Simulation summary

- monoclinic Al2 Cr1 O5 in #15: r²SCAN+U atomic volume 9.1 Å³/atom
- orthorhombic Ca1 Ir2 Zn3 in #63: DFT (r2SCAN) atomic volume 17.7 Å³/atom
- cubic Al1 Co2 Si1 in #225, +0.8% biaxial strain in the (110) plane: DFT (LDA) atomic volume 10.6 Å³/atom
- monoclinic Ca3 O4 Ta1 in #13: DFT (r2SCAN) atomic volume 12.5 Å³/atom
- Mn<sub>3</sub>ZnN antiperovskite: PET-OMat-S (machine-learned potential) atomic volume 11.0 Å³/atom [measured: volume = 11.88 Å³/atom (diffraction)]
- trigonal Ba1 Ir1 O6 Rh1 in #149, +1% uniaxial strain along [0001]: DFT (LDA) atomic volume 14.3 Å³/atom
- hexagonal Ga1 Hg1 Se1 in #187: DFT (r2SCAN) atomic volume 28.1 Å³/atom
- Ti2SnN in R-3m: rVV10 atomic volume 15.2 Å³/atom
- monoclinic Cu3 F5 O1 in #7: DFT (r2SCAN) atomic volume 10.8 Å³/atom
- Cr3ReO8 in P-3m1: hybrid DFT (HSE06) atomic volume 10.1 Å³/atom
- tetragonal Ag1 Pd2 Ti1 in #123: DFT (r2SCAN) atomic volume 15.7 Å³/atom
- PtIn5 in I4/mcm: DFT (r2SCAN) atomic volume 23.1 Å³/atom
- aluminum arsenide: PET-OMat-S (machine-learned potential) atomic volume 23.6 Å³/atom [measured: volume = 22.67 Å³/atom (diffraction)]
- orthorhombic Ga3 Mg1 Pr1 in #63: DFT (r2SCAN) atomic volume 21.9 Å³/atom
- cubic Al4 Li1 Mg1 in #216: DFT (PBEsol) atomic volume 18.4 Å³/atom
- Sc5Rh4Cu in P4/mmm: DFT (r2SCAN) atomic volume 16.6 Å³/atom